First-principles data

## ordered PtSi$_{0.25}$Ge$_{0.75}$ (#25)
SevenNet-l3i5 (machine-learned potential) results
remark: doubtful: it relaxed to a cell whose proportions differ from the given one's by over 8%
lowest optical-branch frequency at the BZ center (negative for an imaginary mode): -49.76 cm-1

## CsCuBr3 (C2221)
HSE06 results
max. abs. magnetic moment per Cu atom (within atomic spheres): 0.54 μB
max. abs. magnetic moment per Br atom (within atomic spheres): 0.16 μB

## orthorhombic antiperovskite Ca$_{3}$GeO (#62)
r2SCAN results
mean atomic volume: 20.9 Å3/atom
expt.: volume = 21.12 Å³/atom (diffraction)

## CuC5O2N2H3Br (Pmc21)
r2SCAN+rVV10 results
ΔE$_{f}$: -0.26 eV/atom

## ScInS$_{2}$ (#166)
r2SCAN results
effective mass of electrons: 0.86 m_0

## YBS$_{3}$O$_{12}$ (#15), Cl incorporated on the O sublattice, 8f (0.15, 0.15, 0.32)
r2SCAN with HSE06 band edges results
remark: further charges may be stable
transition level (+1/−1) above E$_{v}$: 3.36 eV
transition level (+1/−1) below E$_{c}$: 4.21 eV

## Y$_{3}$Pd$_{5}$ (#189)
r2SCAN results
electric field gradient (EFG) V$_{zz}$ at yttrium nuclei: -5.14 ×10²¹ V/m²
EFG asymmetry parameter η at the Y site: 0.51

## LiSr2RuO6 (I4/m)
r2SCAN results
C13: 80.59 GPa
C33: 125.1 GPa
C44: 35.29 GPa
maximum atom-resolved spin moment: 0.615 μB
Poisson's ratio (Voigt–Reuss–Hill average): 0.331
longitudinal wave speed c$_{L}$ in a polycrystal: 5.343 km/s

## Rb$_{3}$BiO$_{3}$ (#198)
r2SCAN results
vibrational frequency with the highest IR intensity: 529 cm-1
integrated IR intensity (strongest peak): 996 km/mol
IR intensity summed over all modes: 2274 km/mol
highest polar longitudinal optical phonon frequency: 609 cm-1

## SrZnOTe (#186), carriers: holes
a model fitted to full electron-phonon transport (PBEsol, on bands fitted to HSE06's, with spin-orbit coupling) results
optimal orientation-averaged p-type S²σ from a model fitted to full e-ph matrix elements: 4.1 μW/(cm K²)

## BaPtCl$_{4}$ (#119)
r2SCAN+SOC results
magnitude of the valence-band spin splitting: 27 meV
valence-band spin-splitting coefficient α: 0.14 eV Å
spin-orbit-induced spin splitting in the conduction band: 32 meV

## Tm₂PbSe₄ (Pnma, No. 62)
r2SCAN and r2SCAN+rVV10 results
high-frequency dielectric constant: 8.23
ionic dielectric constant ε$_{ion}$: 38.1
refractive index n: 2.87
birefringence δ: 0.026
reflectivity below the band gap: 0.233
electronic dipole polarizability: 31.3 Å³ per formula unit